formula, space group, case, theory, result, measured
YScSbAsO8, "I-4m2, #119", -, MACE-MPA-0 (machine-learned potential), G_Hill 55.70 GPa; VRH Young's modulus 147.5 GPa; single-crystal elastic constant C11 227.3 GPa; single-crystal elastic constant C12 68.56 GPa; single-crystal elastic constant C13 100.4 GPa; single-crystal elastic constant C33 283.6 GPa, -
infinite-layer SrCuO2, -, -, PET-OMAD-S (machine-learned potential), G_Hill 65.63 GPa; VRH Young's modulus 166.4 GPa; single-crystal elastic constant C11 258.6 GPa; single-crystal elastic constant C12 125.8 GPa; single-crystal elastic constant C13 47.67 GPa; single-crystal elastic constant C33 168.9 GPa, -
BiZnAsO, "R-3m, #166", -, SevenNet-0 (machine-learned potential), G_Hill 15.64 GPa; VRH Young's modulus 43.80 GPa; single-crystal elastic constant C11 102.6 GPa; single-crystal elastic constant C12 68.15 GPa; single-crystal elastic constant C13 49.85 GPa; single-crystal elastic constant C33 120.6 GPa, -
MgCo4Te2Se3, "P1, #1", -, PET-OMat-S (machine-learned potential), "G_Hill 21.51 GPa; VRH Young's modulus 56.70 GPa; Poisson's ratio (Voigt–Reuss–Hill average) 0.318; speed of sound (longitudinal, polycrystalline) 3.556 km s⁻¹; isotropic aggregate VS 1.836 km s⁻¹; Debye temperature (elastic) 227.1 K", -
Au2SeCl2, "P-1, #2", -, GGA-PBEsol, "G_Hill 7.54 GPa; VRH Young's modulus 19.70 GPa; Poisson's ratio (Voigt–Reuss–Hill average) 0.305; speed of sound (longitudinal, polycrystalline) 1.876 km s⁻¹; isotropic aggregate VS 0.993 km s⁻¹", -
HfZr2S6, "P-31m, #162", on the lattice of HfTi2S6, r2SCAN+D3(BJ), G_Hill 37.63 GPa; VRH Young's modulus 94.81 GPa; single-crystal elastic constant C11 195.2 GPa; single-crystal elastic constant C12 51.67 GPa; single-crystal elastic constant C13 21.62 GPa, -
Rb2ICl, "Amm2, #38", -, PET-OMAD-S (machine-learned potential), "G_Hill 5.62 GPa; VRH Young's modulus 14.59 GPa; highest Γ-point phonon frequency of the simulation cell 111.2 1/cm; RbI–RbCl mixing energy (P63/mmc endmembers as reference) 20.15 meV atom⁻¹; Poisson's ratio (Voigt–Reuss–Hill average) 0.298; speed of sound (longitudinal, polycrystalline) 2.417 km s⁻¹", -
Y3Pt2Hg3, "P-62m, #189", -, SevenNet-0 (machine-learned potential), G_Hill 20.55 GPa; VRH Young's modulus 56.65 GPa; single-crystal elastic constant C11 111.4 GPa; single-crystal elastic constant C12 74.33 GPa; single-crystal elastic constant C13 61.66 GPa; single-crystal elastic constant C33 90.53 GPa, -
ZrTiIr, "Imma, #74", -, PET-MAD-S 1.6 (machine-learned potential), "G_Hill 56.05 GPa; VRH Young's modulus 147.1 GPa; Poisson's ratio (Voigt–Reuss–Hill average) 0.312; speed of sound (longitudinal, polycrystalline) 4.471 km s⁻¹; isotropic aggregate VS 2.335 km s⁻¹; Debye temperature (elastic) 297.7 K", -
Mn2Mo3Pt2Ni3, "P4/mmm, #123", on the lattice of Mn2Fe3Pt2Ni3, PET-OMat-S (machine-learned potential), G_Hill 116.3 GPa; VRH Young's modulus 299.3 GPa; single-crystal elastic constant C11 367.9 GPa; single-crystal elastic constant C12 149.4 GPa; single-crystal elastic constant C13 187.5 GPa; single-crystal elastic constant C33 325.4 GPa, -
ScAuPd, "P4/mmm, #123", -, PET-OMAD-S (machine-learned potential), G_Hill 36.42 GPa; VRH Young's modulus 99.98 GPa; single-crystal elastic constant C11 143.7 GPa; single-crystal elastic constant C12 130.3 GPa; single-crystal elastic constant C13 104.5 GPa; single-crystal elastic constant C33 219.4 GPa, -
Sr2ZrSnO6, "C2/m, #12", on the lattice of Sr2ZrTiO6, SevenNet-0 (machine-learned potential), "G_Hill 58.68 GPa; VRH Young's modulus 159.0 GPa; Poisson's ratio (Voigt–Reuss–Hill average) 0.355; speed of sound (longitudinal, polycrystalline) 6.587 km s⁻¹; isotropic aggregate VS 3.127 km s⁻¹; Debye temperature (elastic) 441.9 K", -
CaSn2Br6, "R-3m, #166", -, rVV10, G_Hill 8.34 GPa; VRH Young's modulus 21.76 GPa; single-crystal elastic constant C11 35.48 GPa; single-crystal elastic constant C12 13.01 GPa; single-crystal elastic constant C13 13.13 GPa, -
PtSe, "Fm-3m, #225", -, SevenNet-l3i5 (machine-learned potential), G_Hill 32.74 GPa; VRH Young's modulus 90.99 GPa; single-crystal elastic constant C11 220.7 GPa; single-crystal elastic constant C12 95.48 GPa; single-crystal elastic constant C44 20.56 GPa; Poisson's ratio (Voigt–Reuss–Hill average) 0.390, -
Cd3Zn3S2Se4, P3m1, -, Stillinger-Weber (force field), G_Hill 33.29 GPa; VRH Young's modulus 85.14 GPa; single-crystal elastic constant C11 115.9 GPa; single-crystal elastic constant C12 44.61 GPa; single-crystal elastic constant C13 37.00 GPa; single-crystal elastic constant C33 109.1 GPa, -
A15 Nb3Sb, -, at 8 GPa, r²SCAN, G_Hill 101.0 GPa; VRH Young's modulus 261.9 GPa; single-crystal elastic constant C11 387.4 GPa; single-crystal elastic constant C12 128.9 GPa; single-crystal elastic constant C44 85.54 GPa; Poisson's ratio (Voigt–Reuss–Hill average) 0.297, -
BaZrS3, I4/mcm, -, r²SCAN, G_Hill 35.82 GPa; VRH Young's modulus 92.82 GPa; single-crystal elastic constant C11 116.2 GPa; single-crystal elastic constant C12 46.14 GPa; single-crystal elastic constant C13 52.30 GPa, "BaZrS3 (Pnma): Young's modulus = 84.2 GPa (single crystal, nanoindentation)"
Ni2Ir, "P-6m2, #187", -, PET-OMat-S (machine-learned potential), G_Hill 89.83 GPa; VRH Young's modulus 238.9 GPa; single-crystal elastic constant C11 391.7 GPa; single-crystal elastic constant C12 180.2 GPa; single-crystal elastic constant C13 151.4 GPa; single-crystal elastic constant C33 358.8 GPa, -
KTaO3, "Pm-3m, #221", started as Pm-3m, r²SCAN, G_Hill 135.0 GPa; VRH Young's modulus 333.6 GPa; single-crystal elastic constant C11 462.9 GPa; single-crystal elastic constant C12 84.03 GPa; single-crystal elastic constant C44 107.3 GPa, "shear modulus = 124 GPa, Young's modulus = 316 GPa, C11 = 434.4 GPa (cubic perovskite, single crystal, Brillouin scattering), C12 = 103 GPa (cubic, single crystal, 298 K), C44 = 107.1 GPa"
B2PAs, "I-42d, #122", -, PET-OMAD-S (machine-learned potential), G_Hill 118.0 GPa; VRH Young's modulus 278.4 GPa; single-crystal elastic constant C11 267.7 GPa; single-crystal elastic constant C12 81.82 GPa; single-crystal elastic constant C13 84.42 GPa; single-crystal elastic constant C33 266.4 GPa, -
LaHf2Zn, "P4/mmm, #123", -, SevenNet-l3i5 (machine-learned potential), G_Hill 20.95 GPa; VRH Young's modulus 57.64 GPa; single-crystal elastic constant C11 91.59 GPa; single-crystal elastic constant C12 59.77 GPa; single-crystal elastic constant C13 74.28 GPa; single-crystal elastic constant C33 113.3 GPa, -
LuCuO3, "Pbcm, #57", -, MACE-MPA-0 (machine-learned potential), "G_Hill 55.55 GPa; VRH Young's modulus 148.0 GPa; Poisson's ratio (Voigt–Reuss–Hill average) 0.332; speed of sound (longitudinal, polycrystalline) 5.251 km s⁻¹; isotropic aggregate VS 2.633 km s⁻¹; Debye temperature (elastic) 385.4 K", -
NbVPt14, "P-1, #2", -, SevenNet-0 (machine-learned potential), "G_Hill 47.27 GPa; VRH Young's modulus 132.7 GPa; Poisson's ratio (Voigt–Reuss–Hill average) 0.404; speed of sound (longitudinal, polycrystalline) 3.931 km s⁻¹; isotropic aggregate VS 1.576 km s⁻¹; Debye temperature (elastic) 212.3 K", -
Ta8Pb, "I4/mmm, #139", -, PET-OMat-S (machine-learned potential), G_Hill 51.06 GPa; VRH Young's modulus 138.6 GPa; single-crystal elastic constant C11 195.2 GPa; single-crystal elastic constant C12 151.2 GPa; single-crystal elastic constant C13 137.8 GPa; single-crystal elastic constant C33 215.1 GPa, -